crystal & space group & case & method & remark & result & experiment \\
\hline
K2NaGaSb2 & Ibam & - & r2SCAN+rVV10 & - & Vzz(K) -1.28 ×10²¹ V/m²; η of the EFG at K 0.31; unsigned quadrupole coupling constant (QCC) of K 1.87 MHz; highest nuclear quadrupole resonance frequency of potassium 0.949 MHz; Vzz(Na) 0.74 ×10²¹ V/m²; η of the EFG at Na 0.23 & - \\
NiWP & P6̄2m & - & PBEsol with spin–orbit coupling & - & highest phonon energy ħω_max 53 meV & - \\
Rh₂B & Pnma & - & r2SCAN & - & R at λ = 450 nm 57 %; R at λ = 550 nm 62 %; R at λ = 633 nm 63 %; R at λ = 650 nm 64 % & - \\
SnNiAg₂ & P4/nmm & - & vdW-DF-C09 & - & density of electronic states g(E) within roughly 0.2 eV on either side of the Fermi level 0.456 states/eV per atom & - \\
Au₂LaSi₂ & P4/nmm & - & r2SCAN & - & bulk modulus 117 GPa & - \\
K3Fe(PO4)2 & P-3m1 & - & r2SCAN+U & - & electron mass m* in the basal (ab) plane 3.3 m₀ & - \\
VTaO₅ & Pnma & element: Li & r2SCAN+U & - & average binding energy Eb of Li inserted into the lattice voids 2.14 eV; average Li intercalation voltage 2.14 V; relative volume change on filling with lithium -1.8 %; lithium uptake in atoms per formula unit 1; energy of the Li-filled structure relative to competing phases 112 meV/atom & - \\
KGe₃As₃ & Pnma & at a temperature of 300 K & r2SCAN+rVV10 & - & κ_lat 2.4 W/mK; isotopically pure lattice thermal conductivity 2.5 W/mK; κ_lat (grain size 100 nm) 1.8 W/mK; thermal diffusivity α (lattice only) 1.6 mm²/s; volumetric specific heat at constant volume 1.54 MJ/(m³ K); specific-heat-weighted anharmonic phonon linewidth in percent of frequency 1.3 & - \\
Sn₄Ni₄Sr₃ & I4̄3m & - & r2SCAN & - & formation enthalpy -0.43 eV/atom & - \\
HgAg₂SiOTe₃ & Cm & - & PBEsol & doubtful: the gap is so narrow that the bands may be inverted & harmonic mean of the directional hole effective masses 0.301 m₀ & - \\
NbAg2 & P6/mmm & on the lattice of NbCu2 & LDA & - & density of electronic states g(E) within roughly 0.2 eV on either side of the Fermi level 0.248 states/eV per atom; average Fermi velocity 7.402 10⁵ m/s & - \\
Hg2TeI & Ima2 & - & r2SCAN+rVV10 & - & DOS(EF) 0.091 per eV per atom & - \\
amorphous Sn65Ga35 oxide & - & - & r2SCAN+rVV10 & a learned potential made the glass; this method failed its lab check; its conductivities tend to be low & thermal conductivity at 300 K from Allen-Feldman theory 0.836 W/mK; thermal diffusivity (300 K) 0.331 mm²/s & - \\
Sc3MgGa & Cmcm & - & r2SCAN & - & formation enthalpy -0.29 eV/atom & - \\
Pt₂Ni₂V & C2/m & - & r2SCAN & - & DOS(EF) 1.03 per eV per atom & - \\
ZnLi₂SiTe₄ & I4̄2m & - & r2SCAN & - & crystallographic density Dx 4.44 g/cm^3; signed distance to the hull of all other phases (positive above) 27 meV/atom; cohesive energy 2.91 eV/atom & - \\
CaY2Ag2Al7 & R-3m & - & r2SCAN & - & CIELAB lightness 82; CIE 1976 a* coordinate -1; CIELAB b* (+ yellow, − blue) 2; chroma in the CIE L*a*b* colour space 2 & - \\
Al₄Ag₆Ca & P6̄m2 & - & r2SCAN & - & real dielectric function ε1(633 nm) -13; imaginary part of the dielectric function at 633 nm 13 & - \\
AuPt₂PdMg₄ & R3̄m & - & r2SCAN & - & bare conduction-electron plasma energy Ep 7.30 eV; smallest eigenvalue of the unscreened plasma frequency tensor 7.14 eV; energy of the lowest plasmon mode 14.76 eV; −ε′/ε″ (633 nm) 1.0; total solar absorptance of an opaque surface 21 %; T_lum (film thickness 10 nm) 30 % & - \\
Cu3Sn & I4/mmm & - & r2SCAN+rVV10 & - & volume per atom 13.8 Å3/atom & Cu3Sn (Cmcm): volume 14.29 Å³/atom (293 K, diffraction) \\
Na4BrCl3 & Amm2 & on the lattice of Ag4BrCl3 & HSE06 & - & computed smallest direct gap 5.835 eV & - \\
Hf₂Ti₃C₂N₃ & R3̄m & tin-on-hafnium substitution, substitution level 1/8 & HSE06 & - & density of electronic states g(E) within roughly 0.4 eV on either side of the Fermi level 0.257 states/eV per atom & - \\
NiCs₂O₂ & I4/mmm & - & r2SCAN+U+rVV10 shifted to the HSE06 gap & - & E_onset (direct absorption, α = 1/μm) 4.21 eV; computed optical absorption onset relative to Eg 0.03 eV; E_onset (direct absorption, α = 10/μm) 4.26 eV; 589 nm absorption coefficient due to k-conserving transitions 0.00 per μm; ideal solar cell efficiency η (thickness L = 0.5 μm, direct absorption) 0.0 % & - \\
NbSrH₅ & Pnnm & - & HSE06 & - & computed lowest direct bandgap 0.45 eV; computed Eg (with SOC) 0.32 eV; computed minimum direct band gap with spin-orbit coupling 0.45 eV & - \\